For niobium, the electron affinity is 0.92 eV. Molybdenum's electron affinity is 0.75 eV. What is the electron affinity of ruthenium? It is 1.05 eV. Rhodium's electron affinity is 1.14 eV.